| compound | space group | system | measured | theory | result |
|---|---|---|---|---|---|
| L12 Pt3Y | - | - | a = 4.076 Å | rev-vdW-DF2 | lattice constant a 4.098 Å |
| tetragonal VK2Br4F2 | I4/mmm | - | - | HSE06 | sizes of the largest moments within atomic spheres (V) 0.75 μB |
| triclinic FeMgP2O7 | P-1 | - | - | r2SCAN+U | vibrational free energy (50 K) 93 meV/atom; vibrational free energy (100 K) 92 meV/atom; vibrational free energy (200 K) 85 meV/atom; vibrational free energy (298 K) 72 meV/atom; vibrational free energy (600 K) 1 meV/atom; vibrational free energy (1000 K) -145 meV/atom |
| monoclinic PtMn2S6 | C2/m | (2 0 -1) surface plane, outermost layer 3 S, subsurface Mn2Pt | - | r2SCAN+rVV10 | moment within spheres of topmost atoms (Mn) 3.02 μB |
| Ba2PbO4 (001) on hexagonal BN (0001) | - | - | - | r2SCAN+rVV10 with HSE06 band edges | valence offset (film less substrate) 1.67 eV; conduction offset (film less substrate) -1.43 eV |
| monoclinic TiSrO3 | P21/m | +3% uniaxial strain along [001], other dimensions held | unstrained TiSrO3 (cubic, Pm-3m): refractive index 2.409 (at 589 nm, synthetic) | HSE06+BSE | binding energy of the lowest direct exciton 1.843 eV; energy of the lowest bright exciton 4.250 eV; refractive index at 589 nm with excitons 1.940 |
| CoMn2RuN4 | P1 | - | - | r2SCAN | quadrupole coupling size (Ru) 54.7 MHz; highest NQR line (Ru) 14.8 MHz |
| monoclinic BeK2Cl4 | P21/m | - | - | r2SCAN+rVV10 | electron density of states mass 0.45 m_e; effective density of conduction states at 300 K 7.5e+18 per cm³; distance to the next conduction band 1.37 eV; hole mass 1.9 m_e; hole density of states mass 7.9 m_e; effective density of valence states at 300 K 5.5e+20 per cm³ |